I on Te's site in Cu2TiTe3 in C2/m (site 4i at 0.09 0 0.83, in the growth that favours it most) was studied in r²SCAN with HSE06 band edges, where its formation energy with the Fermi level at midgap equals 0.94 eV.

Within r2SCAN, TaFeAs (100) in Pnma (terminated by Ta over Ta and, on the other side, terminated by Fe over As) is found to have an avg. surface energy γ<sub>s</sub> of 1.88 J/m^2 and an average of the principal surface stresses (mean of both faces, tension positive) of 0.4 N/m.

La<sub>2</sub>CoCuAu in Cmcm was studied in r2SCAN, where its V<sub>zz</sub> at the La nucleus equals 7.73 ×10²¹ V/m², its La NQCC (absolute value) equals 38.5 MHz, its highest nuclear quadrupole resonance frequency of lanthanum equals 8.16 MHz and its V<sub>zz</sub> at the Co nucleus equals 1.06 ×10²¹ V/m².

Experimentally, SiO2 (P42/mnm) has an optical gap of 8.75 eV (single crystal, 290 K, optical absorption threshold). Within r2SCAN, SiO<sub>2</sub> in I4/mmm is found to have a computed minimum direct band gap of 6.26 eV.

Within a photodiode's simulation (drift-diffusion, with HSE06's gap and AMSET on r²SCAN's bands), MgInGaTe<sub>2</sub>Se<sub>2</sub> in P1 is found to have a photodiode 3 dB bandwidth of 39.44 GHz, a bandwidth-efficiency product of 39.44 GHz, a saturation photocurrent per unit area of 6707.0 A/cm² and a quantum efficiency η at λ = 430 nm of 100 %.

Y<sub>2</sub>As in Cmcm was studied in r²SCAN+rVV10, where its unscreened free-carrier plasma energy ħω_p equals 3.07 eV, its lowest principal unscreened plasma frequency equals 2.27 eV, its ħω of the lowest plasmon equals 14.65 eV, its α<sub>s</sub> (opaque sample) equals 53 %, its visible light transmittance of a 10 nm film equals 46 % and its hyperbolic window width equals 0.00 eV.

Ca<sub>3</sub>MgCu<sub>2</sub> in P4/mmm ((100) biaxial strain, ε = +1%) was studied in PET-OMat-S (machine-learned potential), where its volume per atom equals 26 A^3/atom.

Within r²SCAN+D3(BJ), Ba<sub>2</sub>AgSb in Fm-3m (lattice parameters set to Ca<sub>2</sub>AgSb values) (remark: doubtful: the gap is so narrow that the bands may be crossed or inverted) is found to have a computed electronic band gap of 0.1 eV.

Within r²SCAN+U, Mn<sub>5</sub>Ti(PO<sub>4</sub>)<sub>6</sub> in P1 is found to have a μ_0M_s of 0.35 T.

ordered MnGaAl<sub>0.5</sub>In<sub>0.5</sub> in Cm was studied in BEEF-vdW (remark: doubtful: it includes the strain energy of another functional's geometry), where its ΔE<sub>f</sub> equals 0.0 eV/atom.

Mn<sub>4</sub>Ir<sub>3</sub>Al<sub>4</sub> (313) in P4/mmm was studied in r2SCAN, where its electron work function equals 4.3 eV.

Within r2SCAN, SrYCu<sub>2</sub>O<sub>5</sub> in P4/mmm is found to have a bulk modulus K of 148 GPa.

Li<sub>2</sub>VO<sub>3</sub> in C2/c was studied in r²SCAN+U, where its volume per atom equals 10 A^3/atom.

Within r2SCAN, Mg<sub>3</sub>Ga<sub>6</sub>Al in Immm (remark: metallic, and in good metals electrons carry most of the heat) is found to have a B/G of 4.21, a compressional wave velocity of 4.03 km/s, a transverse sound velocity of 1.71 km/s, an average speed of sound of 1.94 km/s, a Debye temperature of 218 K and a glass limit of κ<sub>lat</sub> of 0.59 W/(m·K).

TiTaMn<sub>2</sub>Ir<sub>2</sub>Al<sub>2</sub> in P-4m2 was studied in r2SCAN, where its Ti 3d partial density of states at the Fermi level per eV per Ti atom equals 0.056, its Ta 5d partial density of states at the Fermi level per eV per Ta atom equals 0.014, its Mn 3d partial density of states at the Fermi level per eV per Mn atom equals 0.13, its Ir 5d partial density of states at the Fermi level per eV per Ir atom equals 0.025 and its Al 3p partial density of states at the Fermi level per eV per Al atom equals 0.005.

Ca2Ni3IrGa4 in P-4m2 was studied in r2SCAN, where its shear modulus G equals 32.8 GPa, its elastic modulus equals 89.1 GPa, its ν equals 0.36, its mass density equals 7.21 g cm⁻³, its bulk modulus equals 105 GPa and its universal anisotropy factor A<sub>U</sub> equals 0.86.

Within r2SCAN, Ga<sub>5</sub>N<sub>2</sub>As<sub>3</sub> in R3m is found to have a volume per atom of 18 A^3/atom.

A magnesium interstitial defect (Mg<sub>i</sub>) in Ag<sub>3</sub>Cu<sub>3</sub>P<sub>2</sub>S<sub>8</sub> in P1 was studied in the study of a defect in HSE06 (with r²SCAN's lattice and size correction), where its donor level below the CBM (HSE06) equals 1.22 eV and its distance of the deepest charge transition level from the closer band edge, calculated with HSE06 equals 1.21 eV.

Ca3Sm2UP6 in C2/m, No. 12 was studied in r2SCAN, where its ΔE<sub>f</sub> equals -1.5 eV/atom.

Gd<sub>4</sub>GaSbS<sub>9</sub> in Aea2 was studied in vdW-DF3-opt2, where its ΔE<sub>f</sub> equals -1.7 eV/atom.

CuYSe<sub>2</sub> in P3m1 was studied in r²SCAN+SOC, where its computed electronic band gap equals 0.6 eV.

Within r2SCAN, Pu<sub>3</sub>Si<sub>2</sub> (10-1) in P2<sub>1</sub>/c (terminated by Pu over Pu and 2 Si) is found to have a Δz of surface Pu (positive away from the slab center) of -0.22 angstrom.

Within r²SCAN+SOC, zinc substituting for aluminum (Zn<sub>Al</sub>) in IrAl<sub>2</sub>O<sub>6</sub> in P4<sub>2</sub>/mnm (1-in-8 replacement) is found to have a DOS near E<sub>F</sub> (about ±0.4 eV) of 0.371 states/eV per atom.

Within r2SCAN, Ti<sub>9</sub>O<sub>2</sub>N<sub>4</sub> (10-10) in P-3c1 (terminated by Ti<sub>3</sub>N<sub>2</sub> over Ti<sub>3</sub>N<sub>2</sub> and, on the other side, terminated by Ti<sub>3</sub>O<sub>2</sub> over Ti<sub>3</sub>N<sub>2</sub>) is found to have an avg. surface energy γ<sub>s</sub> of 2.40 J/m^2 and an average of the principal surface stresses (mean of both faces, tension positive) of -0.3 N/m.